Calculated properties

crystal; space group; system; observed; method; remark; result
La2YScS4; P2/m; -; -; DFT (r2SCAN); -; K_0 91 GPa
Cs2GeCl5F; I4mm; -; -; r2SCAN+rVV10 shifted to the HSE06 gap; -; "E_onset (direct absorption, α = 1/μm) 4.40 eV; calculated optical absorption onset relative to E_g 0.53 eV; E_onset (direct absorption, α = 10/μm) 5.00 eV; α at 589 nm (direct transitions only) 0.00 per μm; maximum theoretical PV efficiency for a 0.5-micrometer-thick absorber (direct absorption only) 0.0 %"
La2Ni15Au2; R-3m, rhombohedral; -; -; DFT (r2SCAN); -; N(E_F) with SOC 1.15 per eV per atom
PtV2S6; C2/m, monoclinic; -; -; r2SCAN+rVV10; -; "average volume of platinum atoms by Bader partitioning 15.4 Å3; average volume of vanadium atoms by Bader partitioning 8.8 Å3; average volume of sulfur atoms by Bader partitioning 21.5 Å3"
KCu2AsS4; P3121, trigonal; elements: metals; -; hybrid DFT (HSE06); -; lowest antisite pair formation energy 1.33 eV
Pb4SSe2Te; P2/m, monoclinic; -0.8% biaxial strain in the (001) plane; -; HISS+SOC; doubtful: the gap is so narrow that the bands may be crossed or inverted; calculated E_gap 0.08 eV
RbKNa2Se2; P4mm, tetragonal; -; -; DFT (r2SCAN); -; static dielectric constant 8.1
ZnCl6; P-1, triclinic; -; -; r2SCAN+rVV10; -; "effective mass of holes in a direction inclined at 9° to [1−10] 1.2 m_0; effective mass of holes in a direction inclined at 19° to [111] 1.5 m_0; effective mass of holes in a direction inclined at 32° to [11−1] 21 m_0"
Rb3PmF6; P21/c, monoclinic; -; -; DFT (r2SCAN); -; mean atomic volume 21.6 Å3/atom
AgBi2RuO6; R3; -; -; DFT (r2SCAN); -; "mean Ag on-site force constant 75 N/m; mean Bi on-site force constant 146 N/m; mean Ru on-site force constant 501 N/m; mean O on-site force constant 147 N/m"
Sc3CuZn; Cmcm; -; -; DFT (r2SCAN); -; "shear modulus G 41.7 GPa; E-modulus 106 GPa; negative ratio of transverse to axial strain 0.27; volumetric mass density 4.56 g/cm^3; inverse volume compressibility 77.4 GPa"
Hf2TiVAs2; P-4m2; -; -; DFT (r2SCAN); -; K_0 163 GPa
Na3MoO3F3; R3, rhombohedral; -; -; hybrid DFT (HSE06); -; calculated E_gap 5.59 eV
scheelite-type zirconium(IV) silicate; -; -; ZrSiO4 (zircon, I41/amd): bulk modulus = 223.9 GPa (298 K, adiabatic); DFT (r2SCAN); -; K_0 246 GPa
Hf2GeSi; Amm2, orthorhombic; -; -; DFT (r2SCAN); -; "per-atom electron population of the occupied Si(3p) states 2.8; occupied Si 3p band center relative to the Fermi level -4.24 eV"
Cr3GaC; Pm-3m, cubic; -; -; DFT (r2SCAN); -; "per-atom electron population of the occupied Cr(3d) states 5.0; occupied Cr 3d band center relative to the Fermi level -2.34 eV; per-atom electron population of the occupied Ga(4s) states 1.2; occupied Ga 4s band center relative to the Fermi level -7.31 eV; per-atom electron population of the occupied Ga(4p) states 2.4; occupied Ga 4p band center relative to the Fermi level -3.06 eV"
beta-SnS; Cmcm; holes; -; HSE06 + spin-orbit coupling; -; "max. power factor/τ (T = 300 K) 7.1 ×10¹⁰ W/(m K² s); max. power factor/τ (T = 600 K) 22 ×10¹⁰ W/(m K² s); max. power factor/τ (T = 900 K) 41 ×10¹⁰ W/(m K² s)"
BaAgMgCl6; C2, monoclinic; -; -; r2SCAN+rVV10; -; "electron effective mass along b 6.4 m_0; effective electron mass along a* 10 m_0"
SbVO4; P21/c, monoclinic; -; -; DFT (r2SCAN); "not the ground state; without LO-TO splitting"; top zone-centre optical mode 767 cm-1
Ba3NbAs3O; Pnma, orthorhombic; -; -; r2SCAN+rVV10; -; "shortest Nb–O bond length 1.87 Å; shortest Nb–As bond length 2.46 Å; shortest Ba–O bond length 2.64 Å"
Ca4Cu3Si; Pmm2, orthorhombic; -; -; DFT (r2SCAN); -; "imaginary part of the interband dielectric function at 3 eV 7.0; imaginary part of the interband dielectric function at 5 eV 4.0"
Ba2SrNbO6; C2/m, monoclinic; -; -; DFT (r2SCAN); -; "Curie temp. 98 K; mean-field ordering temperature 154 K; Curie–Weiss θ 153 K; width of the magnon spectrum 779 meV"
CaRh6Si4; P-6m2, hexagonal; -; -; DFT (r2SCAN); -; "real part ε_1 of the complex permittivity for 633 nm light 3.1; imaginary part of the dielectric function at 633 nm 22"
Sr7Bi23O40; C2/m, monoclinic; -; -; r2SCAN+rVV10; -; mean atomic volume 18.4 Å3/atom
orthorhombic beryllium silicon nitride; -; +1.6% biaxial strain in the (001) plane, other dimensions held; -; hybrid DFT (HSE06); -; calculated E_gap 6.55 eV
Sr2AgZn7; P-4m2; -; -; DFT (r2SCAN); -; DOS at E_F 0.51 per eV per atom
silicon(IV) oxide; Ibam, orthorhombic; -2.4% biaxial strain in the (010) plane; unstrained SiO2 (P3221): volume = 12.58 Å³/atom (298 K, diffraction); DFT (PBEsol); -; mean atomic volume 12.9 Å3/atom
Cd4SnTe5; Imm2, orthorhombic; -; -; BEEF-vdW; -; formation energy -0.36 eV atom⁻¹
BaBi2F8; C2/m; electrons; -; HSE06 + spin-orbit coupling; -; "max. power factor/τ (T = 300 K) 12 ×10¹⁰ W/(m K² s); max. power factor/τ (T = 600 K) 19 ×10¹⁰ W/(m K² s); max. power factor/τ (T = 900 K) 23 ×10¹⁰ W/(m K² s)"
Mg2ZnHgTe4; Pmm2, orthorhombic; -; -; DFT (r2SCAN); -; energy relative to the ordered Pm structure 2.983 meV atom⁻¹
PbTi(BO3)2; R-3; -; -; r2SCAN+rVV10; -; "shear modulus G 56 GPa; E-modulus 147 GPa"
Si5C3; R3m, rhombohedral; -; -; DFT-LDA; -; electronic density of states near the Fermi level (within about 0.2 eV) 0.166 states/eV per atom